Crystal	Symmetry	System	expt.	Functional	Result
Si-terminated La2SiO5(010) with a Mo(110) overlayer	-	-	-	r2SCAN+rVV10 with HSE06 band edges	n-type SBH 1.87 eV
Ni4LaB	#191	-	-	r²SCAN	electron-phonon interaction constant λel-ph 0.26; share of the total EPC constant due to the three lowest-frequency phonon branches 16 %; superconducting critical temperature Tc 0.00 K; anisotropic superconducting transition temperature 0.00 K; γ (with electron-phonon mass enhancement) 7.2 mJ/(K² mol of formula units); spin-summed density of states at the Fermi energy 0.40 per eV per atom
BiP2O6	#63	-	-	r²SCAN	unscreened free-carrier plasma energy ħω_p 1.69 eV; lowest principal unscreened plasma frequency 0.10 eV; lowest plasmon energy 1.57 eV; threshold photon energy ħω_ib for interband absorption 3.69 eV; width Δ(ħω) of the transparency band above the plasmon 2.12 eV; αs (opaque sample) 81 %
yttrium oxynitrate	#54	-	-	r2SCAN+D4	theoretical minimum direct band gap 3.37 eV
brookite TiO2	Pbca	+0.75% biaxial strain in the (001) plane	TiO2 (Pbca): a = 5.138 Å (single crystal, 298 K, single-crystal X-ray diffraction, on the paper's own axes); unstrained TiO2 (brookite, Pbca): density 4.123 g/cm³ (from unit cell)	r²SCAN	lattice parameter a 5.189 Å; lattice constant b 9.264 Å; cell parameter along the c axis 5.418 Å; mass density 4.074 g/cc; mean nearest-neighbour (NN) spacing 1.896 Å; shortest Ti–neighbor distance in the first coordination shell 1.876 Å
AlPt5Si	#123	-	-	r²SCAN	single-crystal elastic constant C11 332 GPa; single-crystal elastic constant C12 219 GPa; single-crystal elastic constant C13 173 GPa; single-crystal elastic constant C33 346 GPa; single-crystal elastic constant C44 98.4 GPa; single-crystal elastic constant C66 137 GPa
Bi2Al2Sr	#194	-	-	GGA-PBEsol	theoretical band gap 0.0 eV
BiSn2In5	#55	-	-	r²SCAN	occupation n_5s per In atom 1.4; occupied In 5s band centre relative to EF -4.62 eV; occupation n_5p per In atom 1.6; occupation n_5s per Sn atom 1.4; occupied Sn 5s band centre relative to EF -6.90 eV; occupation n_5p per Sn atom 2.5